Calculated properties

Compound; Symmetry; System; measured; Method; Remark; Result
CdSiAsP; I212121; (001) surface, ending in half a plane of As over CdSi, from the bulk band edges; -; r2SCAN; -; surface ionization energy 5.55 eV
CaY2Ge4O12; P4/nbm, No. 125; (111) surface plane; -; r2SCAN; -; specific surface energy 1.24 J m⁻²
HfTiP2; P-6m2, No. 187; -; -; r2SCAN; -; "ε′(633 nm) -1.3; ε″(633 nm) 19"
Ti4Co5Ni; P4/mmm, No. 123; -; -; r2SCAN; -; "bare intraband plasma frequency ħω_p 2.65 eV; lowest principal unscreened plasma frequency 1.79 eV; lowest plasmon excitation energy 15.37 eV; total solar absorptance of an opaque surface 46 %; visible light transmittance of a 10 nm film 17 %; energy width ΔE of the hyperbolic window 0.00 eV"
YAG (Y3Al5O12); -; -; -; r2SCAN, averaged at 300 K, over all directions; -; direction-averaged hole mass 3.50 m0
La6RhIn3; Pnnm, No. 58; -; -; r2SCAN; -; "Rh-site Vzz -16.4 ×10²¹ V/m²; electric field gradient asymmetry η at the rhodium nucleus 0.69"
β-SrSi2; I41/amd; -; SrSi2 (P4132): band gap = 0.04 eV (infrared optical conductivity); r2SCAN; -; computed bandgap 0.00 eV
PdAg2Au4; Cmmm, No. 65; -; -; r2SCAN; -; "bare intraband plasma frequency ħω_p 7.46 eV; lowest principal unscreened plasma frequency 7.02 eV; plasmonic FOM (−Re ε/Im ε) at 633 nm 1.1; total solar absorptance of an opaque surface 26 %; visible light transmittance of a 10 nm film 38 %; energy width ΔE of the hyperbolic window 0.00 eV"
RbNd2CuS4; Cmcm; -; -; r2SCAN shifted to the HSE06 gap; 4f levels left out; "computed absorption edge offset above Eg 1.19 eV; E_onset (direct absorption, α = 10/μm) 3.42 eV; coefficient of direct absorption for 589 nm light 0.70 per μm; maximum theoretical PV efficiency for a 0.5-micrometer-thick absorber (direct absorption only) 11.7 %"
Cu0.5Ni0.5Nb2O6; Pbcn, No. 60; randomly substituted solid solution; -; r2SCAN+U; -; "average sphere-integrated spin moment magnitude per Cu atom 0.71 μB; average sphere-integrated spin moment magnitude per Ni atom 1.70 μB"
PbSiP2; I-42d; -; -; r2SCAN; -; formation energy per atom -0.07 eV per atom
Fr5KBr6; C2/m; -; -; r2SCAN+rVV10; -; computed bandgap 4.35 eV
Ca3P6O6N8; P-3, No. 147; -; -; r2SCAN; -; energy separation ΔE to the next valence band 0.80 eV
CoPdAs6; C2/m, No. 12; -; -; r2SCAN; -; magnetic moment 0.05 Bohr magnetons per atom
MgCd3O4; Cmmm; electrons; -; HSE06+SOC; -; "thermoelectric power (TEP) at room temperature with doping of 1e+18 per cubic centimetre -294 μV/K; thermoelectric power (TEP) at room temperature with doping of 1e+19 per cubic centimetre -121 μV/K; thermoelectric power (TEP) at room temperature with doping of 1e+20 per cubic centimetre -31 μV/K"
cation-ordered wurtzite Zn3WN4; -; -; -; r2SCAN; -; mean longitudinal optical phonon energy 67 meV
Ca2RhZn3; P63/mmc, No. 194; -; -; PBEsol+DMFT; -; "long-time d-shell moment in the paramagnet (maximum over sites) 0.044 μB; largest instantaneous d-shell magnetic moment 0.961 μB; quasiparticle mass enhancement 1.021"
La3ZrSb5; P63/mcm, No. 193; -; -; r2SCAN+rVV10; -; "Zr–Sb nearest-neighbor distance 2.96 angstrom; minimum Sb–Sb interatomic distance 3.19 angstrom; La–Sb nearest-neighbor distance 3.26 angstrom"
RbTiO(NO3)3; P21, No. 4; -; -; HSE06; -; computed bandgap 4.45 eV
Ta2O5; C2/m, No. 12; -2% biaxial strain in the (100) plane; unstrained Ta2O5 (phase not stated): band gap = 4.2 eV (300 K); PBEsol; -; computed bandgap 3.25 eV
Mg6RhBi2; P-62m, No. 189; -; -; r2SCAN; -; mean atomic volume 22.8 Å^3/atom
Cs2Ag2ZrSe2S2; C2, No. 5; -; -; r2SCAN+rVV10; -; "energy above the convex hull 23 meV atom⁻¹; cohesion energy 4.03 eV per atom; density 4.91 g/cm³"
Ga3AlAsSb3; P3m1, No. 156; -3% uniaxial strain along [11-20], other dimensions held; -; r2SCAN; -; lowest zone-centre optic mode frequency (negative when imaginary) 38.91 cm-1
Ba4TeSeS2; P2/m; -; -; r2SCAN+rVV10; -; "hole mass along the b-axis 0.44 m0; hole effective mass along a direction 3° from [101] 0.90 m0; hole effective mass along a direction 2° from [10−1] 2.6 m0"